| formula | space group | system | lab value | theory | Curie temperature by the fit to orders [K] |
|---|---|---|---|---|---|
| zircon-type CrYO4 | - | transition: Curie | Curie temperature 9.2 K (by magnetic susceptibility) | r²SCAN+U fit to orders, Monte Carlo | 42 |
| CsVS2O8 | No. 147 | - | - | r²SCAN+U fit to orders, Monte Carlo | 2 |
| chromium vanadium molybdenum oxide CrVMoO6 | No. 31 | transition: Curie | - | r²SCAN+U fit to orders, Monte Carlo | 204 |
| chromium tungsten fluoride CrWF6 | No. 12 | transition: Curie | - | r²SCAN+U fit to orders, Monte Carlo | 82 |
| thallium palladium chromium fluoride TlPdCrF6 | No. 216 | - | - | r²SCAN+U fit to orders, Monte Carlo | 150 |
| sodium nickel iron fluoride NaNiFeF6 | No. 146 | transition: Curie | - | r²SCAN+U fit to orders, Monte Carlo | 236 |
| manganese vanadium oxide MnV3O6 | No. 1 | transition: Curie | - | r²SCAN+U fit to orders, Monte Carlo | 162 |